## Sc8FeGa2 (C2/m)
DFT (r2SCAN) results
mean atomic volume: 20.7 Å^3/atom

## Mo2IrRh (I4/mmm)
r²SCAN+rVV10 results
mean atomic volume: 14.5 Å^3/atom

## Ga10La3Pt (Pmmm, No. 47)
DFT (r2SCAN) results
mean atomic volume: 21.0 Å^3/atom

## RhZn13 (C2/m, No. 12)
MACE-MPA-0 (machine-learned potential) results
mean atomic volume: 14.9 Å^3/atom

## Cu3Au-type Pt3Zr, -0.75% biaxial strain in the (001) plane
MS-B86bl results
mean atomic volume: 15.9 Å^3/atom
experimental value: unstrained Pt3Zr (Pm-3m): volume 15.88 Å³/atom (diffraction)

## LiPbAs (P4/nmm)
mBEEF results
mean atomic volume: 21.6 Å^3/atom

## ReSn4Ta3W4 (Amm2, No. 38)
PET-OMat-S (machine-learned potential) results
mean atomic volume: 19.9 Å^3/atom

## ThSbSe (P4/nmm)
r²SCAN+rVV10 results
mean atomic volume: 26.6 Å^3/atom